At the r2SCAN+rVV10 level, La10Ge3Se7 (C2/m) shows an E_form of -1.97 eV/atom. According to SG4, BaMg₅P₄ (P3̄m1, no. 164) has an E_form of -0.75 eV/atom. At the DFT-LDA level, WCu₂Zn (P4/mmm, no. 123) shows an E_form of 0.11 eV/atom. According to SCAN+rVV10, BaSn3Pd (I4mm) has an E_form of -0.75 eV/atom. At the r2SCAN+rVV10 level, ZnZrCl₆ (P3̄1c, no. 163) shows an E_form of -1.88 eV/atom. At the r2SCAN meta-GGA level, Sc₄NiPt₂ (I4/mmm, no. 139) shows an E_form of -0.89 eV/atom. At the r2SCAN meta-GGA level, Ni₅Co₃Cu₃ (Cm, no. 8) (remark: doubtful: it includes the strain energy of another functional's geometry) shows an E_form of 0.07 eV/atom. At the r2SCAN meta-GGA level, Y₄Ga₂O₉ (P2₁/c, no. 14) shows an E_form of -3.28 eV/atom. At the r2SCAN meta-GGA level, Ca₈ZnIn₂ (C2/m, no. 12) shows an E_form of -0.32 eV/atom. At the RPA@r2SCAN level, Ti₆IrPd (Pm3̄, no. 200) shows an E_form of -0.42 eV/atom. According to r2SCAN meta-GGA, NaLaRu2O6 (P4/mmm) has an E_form of -1.95 eV/atom. At the MACE-MPA-0 (machine-learned potential) level, TaVMo (P4/nmm, no. 129) shows an E_form of -0.08 eV/atom. In the lab, PtSi (Pnma) shows a formation enthalpy of -120 kJ/mol (298.15 K). According to r2SCAN meta-GGA, PtSi (I4/mmm) has an E_form of -0.44 eV/atom. Experiment gives MoSe (phase not stated) a formation enthalpy of -0.4132 eV/atom (298 K, fluorine combustion calorimetry). According to r2SCAN+rVV10, MoSe (R-3m) has an E_form of -0.19 eV/atom. At the RPA@r2SCAN level, TiRu₂Ge (P4/mmm, no. 123) shows an E_form of -0.65 eV/atom. According to BLYP, Cu₈AgAu (P2/m, no. 10) (remark: doubtful: it includes the strain energy of another functional's geometry) has an E_form of 0.11 eV/atom. At the r2SCAN+rVV10 level, Tl₄SeIF (P2₁/m, no. 11) shows an E_form of -0.90 eV/atom. At the PET-MAD-S 1.6 (machine-learned potential) level, ScZr₂Rh₄Zn (R3̄m, no. 166) shows an E_form of -0.91 eV/atom. At the r2SCAN+rVV10 level, a statistically disordered mixed crystal of PtₓNi₁₋ₓTe₂ (x = 0.25) (P3̄m1, no. 164) shows an E_form of -0.28 eV/atom. At the DFT-LDA level, MgGe₃S₂Se₂ (R3̄m, no. 166) (remark: doubtful: it includes the strain energy of another functional's geometry) shows an E_form of -0.52 eV/atom. According to r2SCAN meta-GGA, ZnZrN₂ (Pna2₁, no. 33) has an E_form of -1.06 eV/atom. At the r2SCAN meta-GGA level, Ta₂N₃F (Amm2, no. 38) shows an E_form of -1.66 eV/atom. According to optB86b-vdW, Ti3Se2Te4 (P-6m2) (remark: doubtful: it includes the strain energy of another functional's geometry) has an E_form of -0.71 eV/atom. According to r2SCAN meta-GGA, LaPt₂As₂ (I4/mmm, no. 139) has an E_form of -0.98 eV/atom. At the r2SCAN meta-GGA level, ordered W₀.₇₅Mo₀.₂₅Fe₂ (P3m1, no. 156) shows an E_form of 0.14 eV/atom. At the DFT (PBEsol) level, Mg₂BeHgS₄ (R3m, no. 160) shows an E_form of -0.94 eV/atom. At the r2SCAN+U level, CaLaFeMoO₆ (Pc, no. 7) shows an E_form of -2.73 eV/atom. According to DFT-LDA, Rb2HfBr6 (I4/m) (remark: doubtful: it includes the strain energy of another functional's geometry) has an E_form of -1.94 eV/atom. At the r2SCAN meta-GGA level, KSrSiTe3 (Cmcm) shows an E_form of -1.11 eV/atom. At the PET-OMAD-S (machine-learned potential) level, NaCu₃S₂ (R3̄m, no. 166) shows an E_form of -0.30 eV/atom. At the DFT (PBEsol) level, Ba₂TiPbO₆ (P4/mmm, no. 123) shows an E_form of -2.45 eV/atom. According to r2SCAN+rVV10, C₅H₃CoN₈NaO₂ (C2/c, no. 15) has an E_form of -0.14 eV/atom.